Simulation summary

Measurements on Zr (Im-3m) find a volume of 23.72 Å³/atom (diffraction). With r2SCAN, we obtain for Zr [Fm-3m] a cell volume per atom of 23 A^3/atom.
With r2SCAN+rVV10, we obtain for C17H13N3O6 [P-1] a cell volume per atom of 10 A^3/atom.
As measured, MnTiO3 (R-3) has a volume of 10.89 Å³/atom (diffraction). With r2SCAN+U, we obtain for MnTiO3 [Pnma] a cell volume per atom of 10 A^3/atom.
With r2SCAN, we obtain for V2Ni3Pd4 [C2/m] a cell volume per atom of 13 A^3/atom.